La2Pt4ZnSi3 (space group P-4m2, #115) by r²SCAN → ω_p 4.04 eV, root-mean-square Fermi velocity 4.92 ×10⁵ m/s, bulk resistivity × electron mean free path 16.0 ×10⁻¹⁶ Ω m², lowest Drude plasma frequency 2.30 eV, ω_p,max 4.67 eV, ρ_0λ along the best axis 12.2 ×10⁻¹⁶ Ω m²
RbAl(NH2)4 (space group P4/n, #85) by r2SCAN+rVV10 → E_hull 0.0 meV per atom, cohesive energy per atom 3.63 eV per atom, crystallographic density D_x 2.26 g/cm³
FeIrPtGa (space group F-43m, #216) by GGA-PBEsol → frequency of the lowest Γ-point optical mode (negative values denote imaginary frequencies) 67.68 cm-1
LiAlTi2V2O8 (space group C2221, #20) by r2SCAN+U → E_f -2.9 eV per atom
La3CoAl3Sn2 (space group P31m), neutral Co-on-La antisite, 27-atom cell by GGA-PBEsol → density of states within about 0.4 eV of the Fermi energy 0.637 states/eV per atom, spin polarization near E_F -11.08 %, total spin magnetic moment of the cell 1.942 Bohr magnetons, largest local spin magnetic moment μ_spin 1.478 Bohr magnetons
Sr2Pt3Al4Si (space group P-4m2, #115) by r²SCAN → crystallographic density D_x 7.55 g/cm³
Sn(NH2)2F2 (space group C2/m) by r2SCAN+rVV10 → average volume per atom 9 Å^3/atom; vs observed: volume = 9.46 Å³/atom (293 K, diffraction)
Na3MoO3F3 (space group R3), at 300 K by r²SCAN → κ_lat (a axis) 2.2 W/mK, b-axis lattice thermal conductivity 2.2 W/mK, lattice thermal conductivity κ_l in the c direction 1.8 W/mK
Zr2TiAu (space group P42/mmc, #131) by r2SCAN+SOC → E_f -0.4 eV per atom
Ba5Te4S (space group Immm) by r2SCAN+rVV10 → single-crystal elastic constant C11 60.0 GPa, single-crystal elastic constant C12 9.9 GPa, single-crystal elastic constant C13 33.6 GPa, single-crystal elastic constant C22 81.2 GPa, single-crystal elastic constant C23 9.7 GPa, single-crystal elastic constant C33 60.3 GPa
CuGa3P2Se2(001) slab (space group P-4m2, #115) by r²SCAN → γ_surf 0.4 J/m^2
fergusonite lutetium orthotantalate (space group C2/c, #15) by r²SCAN → largest principal value of the r2SCAN BTE lattice thermal conductivity tensor at 300 K 6.81 W/mK